Computed values

| formula | symmetry | case | experimental value | functional | result |
|---|---|---|---|---|---|
| CdHfO₃ | Cm, No. 8 | - | - | B3LYP | calculated bandgap energy 3.92 eV |
| Na₂Ca₂NCl₃ | R3̄m, No. 166 | - | - | r²SCAN | mass density 2.55 g/cm³; decomposition energy (negative if stable) 18 meV atom⁻¹; cohesive energy 3.82 eV per atom |
| LiCu₂VS₄ | P4̄2m, No. 111 | temperature: 300 | - | Boltzmann equation in PET-OMat (on a structure that the potential relaxed and DFT didn't) | Tr(κ_L)/3 at 300 K (BTE, ML interatomic potential) 3.80 W m-1 K-1; κ_L along the highest-κ_L direction (BTE, MLIP, 300 K) 5.40 W m-1 K-1; smallest eigenvalue of κ_lat (ML potential, phonon BTE, T = 300 K) 0.70 W m-1 K-1; lattice thermal conductivity anisotropy ratio κ_max/κ_min at 300 K (BTE, machine-learned potential) 7.28; directionally averaged lattice thermal conductivity κ_L of the isotopically pure crystal at 300 K from the phonon BTE with an ML potential 3.90 W m-1 K-1; mean relative phonon linewidth at 300 K (BTE, machine-learning potential) 4.3 % |
| VTiC | R3m | - | - | GGA-PBEsol | orientation-averaged ρλ product 8.700 10⁻¹⁶ Ω m²; in-plane ρ_0 × λ (⊥ c) 9.395 10⁻¹⁶ Ω m²; c-axis resistivity scaling figure of merit (ρ_0λ) 7.579 10⁻¹⁶ Ω m²; Poisson's ratio (Hill) 0.383; longitudinal acoustic velocity (polycrystalline average) 6.843 km s⁻¹; transverse acoustic velocity v_T in polycrystalline form 2.983 km s⁻¹ |
| SrAlGeH | P3m1, No. 156 | temperature: 300 | - | self-consistent phonons (a learned potential corrected by r2SCAN, on DFT's structure as the potential relaxed it when warm) | static frequency of the softest supercell mode at 300 K from SCPH with an r2SCAN-corrected MLIP 47 cm⁻¹; static ω of the softest cell-doubling phonon (T = 300 K, SCPH, r²SCAN-corrected ML potential) 79 cm⁻¹; static ω(Γ) of the lowest optical branch at T = 300 K (SCPH, ML potential corrected to r2SCAN) 117 cm⁻¹; static frequency of the lowest zone-center optical phonon, if polar, at 300 K (SCPH, r2SCAN-corrected potential) 117 cm⁻¹; anharmonicity score σ^A at 300 K from SCPH using an r2SCAN-corrected MLIP 0.30; SCPH lattice vibrational free energy at 300 K (r2SCAN-corrected machine-learned force field) 31.5 meV atom⁻¹ |
| Sc₃Pd | Pnma, No. 62 | - | - | r²SCAN | average volume per atom 21.8 Å³/atom |
| LuU₄N₅ | I4/mmm, No. 139 | - | - | PET-OMat | (∂P/∂T)_V at 300 K (MLIP) 3.61 MPa/K |
| LiYCo₂ | Pmma, No. 51 | - | - | r²SCAN | mass density 5.01 g/cm³; cohesive energy 3.81 eV per atom; total DOS at the Fermi energy 0.59 per eV per atom |
| fluorite-type AuGa₂ | - | - | - | GGA-PBEsol | DOS near E_F (about ±0.4 eV) 0.299 states/eV per atom |
| SrCd₂Sb₂ | P3̄m1, No. 164 | - | volume = 30.04 Å³/atom (diffraction) | GGA-PBE | average volume per atom 31.5 Å³/atom |
| CaBiSbO₆ | P312, No. 149 | - | - | r²SCAN | m_e* 0.47 m_e |
| FeSi-type RuSi | P213 | - | band gap = 0.31 eV (activated resistivity) | GGA-PBEsol | calculated bandgap energy 0.22 eV |
| InScAl₂N₄ | R3̄m, No. 166 | - | - | PET-OMAD-S (machine-learned potential) | lowest zone-center optical phonon frequency (negative if imaginary) 113.4 cm⁻¹; directionally averaged lattice thermal conductivity κ_L at 300 K 11.24 W m-1 K-1; lattice thermal conductivity κ_⊥ (normal to c) at 300 K 12.82 W m-1 K-1; c-axis component of the lattice thermal conductivity tensor at 300 K 8.085 W m-1 K-1; Tr(κ_L)/3 at 300 K with zero isotopic mass variance 11.25 W m-1 K-1 |
| NbNS | P3m1, No. 156 | - | - | HSE | calculated bandgap energy 1.48 eV |
| GdAlO3 | Imma | - | GdAlO3 (perovskite, Pnma): density = 7.44 g/cm³ | GGA-PBE | mass density 7.29 g/cm³; cohesive energy 6.53 eV per atom |
| Li₂B₂O₅ | C2, No. 5 | - | - | r2SCAN+rVV10 | formation energy -2.21 eV per atom |